hexagonal Ru5W (space group P-62m), (10-10) face, thickness t = 4.1 Å by PBEsol+DMFT => linear specific heat coefficient γ 24.756 mJ/(mol K²)
rhombohedral Ni8Y3Ca (space group R3m) by DFT-r2SCAN => hull distance 18 meV/atom, cohesive energy Ec 4.61 eV/atom, Fermi-level density of states 0.65 per eV per atom, γ_bare 18.5 mJ/(mol K²), crystal density 7.15 g/cc
In0.05Ge0.23Te0.72 glass by r²SCAN+rVV10 (remark: a learned potential made the glass) => S_vib(300 K) 5.80 k_B per atom, zero-point energy 19.4 meV/atom
layered lithium cobalt oxide (LiCoO2) (space group R-3m) by r²SCAN+U => phonon entropy at 50 K 0.8 J/(mol K), phonon entropy at 100 K 5.6 J/(mol K), phonon entropy at 200 K 26.4 J/(mol K), phonon entropy at 298 K 50.0 J/(mol K), phonon entropy at 600 K 107.2 J/(mol K), phonon entropy at 1000 K 155.2 J/(mol K) [observed: standard entropy 52.44 J/(mol K) (298.15 K, adiabatic calorimetry)]
hexagonal Al5Ba3 (space group P6_3/mmc) by DFT-r2SCAN => Cv(50 K) 75.2 J/(mol K), Cv(100 K) 135.2 J/(mol K), Cv(200 K) 177.6 J/(mol K), Cv(298 K) 188.8 J/(mol K), Cv(600 K) 196.8 J/(mol K), Cv(1000 K) 198.4 J/(mol K)
tetragonal RhIr2Fe (space group I-4m2) by PBEsol+DMFT => linear specific heat coefficient γ 42.52 mJ/(mol K²)
orthorhombic Ga2La3Ca (space group Pmc2_1) by DFT-r2SCAN => hull distance 27 meV/atom, cohesive energy Ec 3.74 eV/atom, Fermi-level density of states 0.74 per eV per atom, γ_bare 10.50 mJ/(mol K²), crystal density 5.61 g/cc
Cr2Rh3Pt4 (space group C2/m) by DFT-r2SCAN => hull distance 47 meV/atom, cohesive energy Ec 5.34 eV/atom, Fermi-level density of states 1.11 per eV per atom, γ_bare 23.49 mJ/(mol K²), crystal density 15.35 g/cc, spin-orbit-corrected formation energy per atom -0.225 eV/atom
τ-manganese aluminum (MnAl) by DFT-r2SCAN => phonon entropy at 50 K 1.6 J/(mol K), phonon entropy at 100 K 10.0 J/(mol K), phonon entropy at 200 K 31.2 J/(mol K), phonon entropy at 298 K 48.0 J/(mol K), phonon entropy at 600 K 80.6 J/(mol K), phonon entropy at 1000 K 105.6 J/(mol K)
monoclinic RhNi3V (space group Cm) by DFT-r2SCAN => hull distance 65 meV/atom, cohesive energy Ec 4.98 eV/atom, Fermi-level density of states 1.12 per eV per atom, γ_bare 13.20 mJ/(mol K²), crystal density 9.43 g/cc
Nb2VSe4Te2 (space group P3m1) by PBEsol+DMFT => linear specific heat coefficient γ 37.368 mJ/(mol K²)
Hf2TaNbS8 (space group P3m1) by PBEsol+DMFT => linear specific heat coefficient γ 12.40 mJ/(mol K²)
orthorhombic Sn3In2Sr3 (space group Cmcm) by DFT-r2SCAN => hull distance 56 meV/atom, cohesive energy Ec 3.11 eV/atom, Fermi-level density of states 0.27 per eV per atom, γ_bare 5.04 mJ/(mol K²), crystal density 5.54 g/cc, spin-orbit-corrected formation energy per atom -0.620 eV/atom
rhombohedral MgVC2O6 (space group R-3) by r²SCAN+U => Cv(50 K) 11 J/(mol K), Cv(100 K) 52 J/(mol K), Cv(200 K) 114 J/(mol K), Cv(298 K) 149 J/(mol K), Cv(600 K) 204 J/(mol K), Cv(1000 K) 229 J/(mol K)
La2SrSnO6 (space group R-3) by DFT-PBEsol => lowest zone-centre optic mode frequency (negative when imaginary) 114.8 cm^-1, one-third of the trace of the high-frequency dielectric tensor 4.334, αV/3 (300 K) 2.964 ×10⁻⁶ K⁻¹, mode-averaged Grüneisen parameter at T = 300 K 0.361, heat capacity at constant pressure (300 K) 209.6 J/(mol K), entropy at 298.15 K 246.1 J/(mol K)
tetragonal PuCePbO2 (space group I4mm) by DFT-r2SCAN => hull distance 1 meV/atom, cohesive energy Ec 5.74 eV/atom, Fermi-level density of states 0.92 per eV per atom, γ_bare 10.80 mJ/(mol K²), crystal density 9.62 g/cc, spin-orbit-corrected formation energy per atom -2.624 eV/atom
cubic Ir5AuS8 (space group F-43m) by DFT-r2SCAN => Cv(50 K) 78 J/(mol K), Cv(100 K) 167 J/(mol K), Cv(200 K) 272 J/(mol K), Cv(298 K) 309 J/(mol K), Cv(600 K) 339 J/(mol K), Cv(1000 K) 346 J/(mol K)
Mg16VAl12 (space group R3m) by DFT-r2SCAN => hull distance 59 meV/atom, cohesive energy Ec 2.60 eV/atom, Fermi-level density of states 0.33 per eV per atom, γ_bare 22.6 mJ/(mol K²), crystal density 2.25 g/cc
CuGa2 with zinc occupying 7 out of 14 gallium sites by DFT-r2SCAN (remark: it fails the test of stability) => ΔV/V on formation from the elements -3.12 %, enthalpy of formation -0.0306 eV/atom, energy above the convex hull of competing phases 0.066 eV/atom
cubic NiLaO3 by PBEsol+DMFT => linear specific heat coefficient γ 7.220 mJ/(mol K²) [observed: NiLaO3 (R-3c): Sommerfeld coefficient 11.7 mJ/(mol K²) (on a single crystal)]
amorphous Sn66Ga34 oxide by r²SCAN+rVV10 (remark: a learned potential made the glass) => S_vib(300 K) 2.32 k_B per atom, zero-point energy 69.8 meV/atom
rhombohedral AlAg2CuSc4 (space group R-3m) by DFT-r2SCAN => hull distance 20 meV/atom, cohesive energy Ec 3.98 eV/atom, Fermi-level density of states 0.71 per eV per atom, γ_bare 13.36 mJ/(mol K²), crystal density 5.27 g/cc
rhombohedral AlCo4Fe2Si (space group R-3m) by DFT-r2SCAN => hull distance 0.0 meV/atom, cohesive energy Ec 4.99 eV/atom, Fermi-level density of states 0.16 per eV per atom, γ_bare 2.96 mJ/(mol K²), crystal density 7.50 g/cc
Heusler AlMnNi2 by DFT-r2SCAN => Cp(300 K) 93.2 J/(mol K), specific heat capacity at 300 K 0.468 J/(g K), electronic heat capacity 1.6 J/(mol K)